{"formula": "CdGa4Sb4S", "sg": "R3m", "case": "+0.8% strain applied along the [11-20] axis", "xc": "MACE-MPA-0 (machine-learned potential)", "volume [Å³/atom]": 29.3}
{"formula": "Cs2Cu(SO4)2·6H2O", "sg": "P21/c", "experimental value": "volume 11.78 Å³/atom (293 K, diffraction)", "xc": "DFT-r2SCAN", "volume [Å³/atom]": 11.7}
{"formula": "Ti4NiGaN2", "sg": "P-6m2", "case": "-0.5% strain applied along the [1-100] axis", "xc": "DFT-r2SCAN", "volume [Å³/atom]": 12.4}
{"formula": "Ti2TaAl3", "sg": "P2/m", "xc": "MACE-MPA-0 (machine-learned potential)", "volume [Å³/atom]": 16.2}
{"formula": "LaTiGe3", "sg": "P6_3/mmc", "xc": "DFT-r2SCAN", "volume [Å³/atom]": 20.4}
{"formula": "MgKCl3", "sg": "R-3", "xc": "PET-OMAD-S (machine-learned potential)", "volume [Å³/atom]": 26.3}
{"formula": "YAu2", "sg": "I4/mmm", "xc": "HSE06+D3", "volume [Å³/atom]": 19.7}
{"formula": "CsCO3", "sg": "R-3c", "xc": "DFT-HSE06", "volume [Å³/atom]": 24.3}